Simulation summary

compound	symmetry	functional	remark	bulk modulus B0 [GPa]	experiment
intermetallic W3Mo	#63	r²SCAN	-	309	-
MoSi2 (molybdenum disilicide)	#62	r²SCAN	-	204	MoSi2 (tetragonal, I4/mmm): bulk modulus 188.7 GPa (298 K, sample density 5.966 g/cm3, about 95% dense)
intermetallic Sc2MgZr	#123	r²SCAN	-	60	-
iron scandium rhodium oxide Fe3ScRh2O9	#193	r²SCAN+U	-	206	-
CaAl2Si2-type BaMg2As2	P-3m1	r²SCAN	-	49	-
C18H18O6Zn	C2	r²SCAN+rVV10	-	15	-
lanthanum rhodium zinc germanide La2Rh3ZnGe4	#115	r²SCAN	-	124	-
intermetallic BaCa3Mg2	#123	r²SCAN	-	18	-
Li3B4O6N	#146	r²SCAN	-	202	-
spinel cobalt rhodite	-	r²SCAN+U	-	201	-
intermetallic La5In2Ga	#55	r²SCAN	-	43	-
dehydroxylated pyrophyllite (Al2Si4O11)	#2	r²SCAN+rVV10	-	57	-
intermetallic Ca3Ni7Al2	#166	r²SCAN	-	103	-
C6H6NO8PrS	#2	r²SCAN+rVV10	-	42	-
AlNb3(AsO4)6	#146	r²SCAN	-	39	-
barium lanthanum palladium antimonide BaLaPd2Sb2	#164	GGA-PBEsol	-	70	-
lithium lanthanum cerium nitride LiLaCe2N4	#63	r²SCAN	-	134	-
Mn4Be	Pm-3m	r²SCAN	-	37	-
Nb2NiRuSn2	I-42d	r²SCAN	-	163	-
BiAsSe3	#12	r²SCAN+D4	-	24	-
lead zinc oxide Pb2ZnO3	#164	LDA	doubtful: the cell is unstable against strain in DFT	129	-
intermetallic ScMgGa2	#123	r²SCAN	-	74	-
θ-alumina	-	GGA-PBEsol	-	193	Al2O3 (R-3c): bulk modulus 255 GPa
Ag2GaBS4	I-4	r²SCAN	-	81	-